First-principles data

AgCl (silver(I) chloride) in P6_3/mmc by DFT-HSE06 (remark: without LO-TO splitting) => highest optical phonon frequency at Γ 219 cm^-1 [experiment: AgCl (Fm-3m): highest zone-centre phonon = 119 cm⁻¹ (25 K, far-infrared reflection)]
Ca2Mn2NP2 in C2/m by DFT-r2SCAN => elastic tensor component C46 0.0 GPa
CaGeP2 in I-42d by DFT-PBEsol => V/N 22 Å³ per atom
La4PTe2O in P2/m by MACE-MPA-0 (machine-learned potential) => shear modulus (VRH average) 32.88 GPa, isotropic Young's modulus in the Voigt–Reuss–Hill (VRH) scheme 84.27 GPa, Poisson's ratio (Hill) 0.282, v_L (polycrystal) 4.097 km s⁻¹, S-wave velocity of the polycrystalline material 2.259 km s⁻¹, Debye temperature (elastic) 247.9 K
Hg3Pb2Rb2S8 in P-1 by AM05 (remark: doubtful: it includes the strain energy of another functional's geometry) => E_form -0.4 eV per atom
Be3ZnS3Te in R3m by HISS => calculated VBM–CBM gap 2.8 eV
InS3Sb in Pnma, magnesium-on-indium substitution by r²SCAN+rVV10 with HSE06 band edges (remark: further charges may be stable) => transition level ε(+3/-1) measured from the VBM 0.59 eV, transition level ε(+3/-1) measured down from the CBM 1.55 eV
SrV2O6 in C2/m by DFT-r2SCAN => conduction-band density-of-states effective mass 5.8 m0, effective density of states in the conduction band at 300 K 3.5e+20 cm⁻³, energy of the next conduction band above the lowest one 0.12 eV, effective hole mass 2.1 m0, hole density-of-states effective mass 4.0 m0, effective density of states for holes at T = 300 K 2e+20 cm⁻³
Co4HfSi4V3 in Pm by SevenNet-0 (machine-learned potential) => S-wave velocity of the polycrystalline material 2.716 km s⁻¹, Debye temperature (elastic) 391.1 K
MgMnO4Zn2 in I-42m by r²SCAN+U => ΔE_hull 50 meV/atom, crystal density 4.67 g/cm³
bismuth platinate pyrochlore, carbon-on-oxygen substitution, on the 48f position with (x, y, z) = (0.42, 0.12, 0.12) by r²SCAN with HSE06 band edges (remark: further charges may be stable) => transition level ε(0/-1) measured from the VBM 1.22 eV, transition level ε(0/-1) measured down from the CBM 0.87 eV
Ag4BaTe3 in P4/mmm by r²SCAN+rVV10 => number of electrons in occupied 5p states per Te atom 5.0, occupied Te 5p band center relative to the valence band maximum -2.93 eV
MgS4Y2 in Cmc2_1 by DFT-r2SCAN => wavenumber of the highest-lying longitudinal polar phonon 369 cm^-1
Al3Ni6TaTi2 in Immm by LDA (VWN) => electronic density of states near the Fermi level (within about 0.4 eV) 0.745 states/eV per atom
AlAs4In2Sb in R3m by PET-OMAD-S (machine-learned potential) => V/N 28 Å³ per atom
Bi3La6SeTe2 in C2/m by r²SCAN+rVV10 => ρλ figure of merit along the worst transport axis 30.7 ×10⁻¹⁶ Ω m²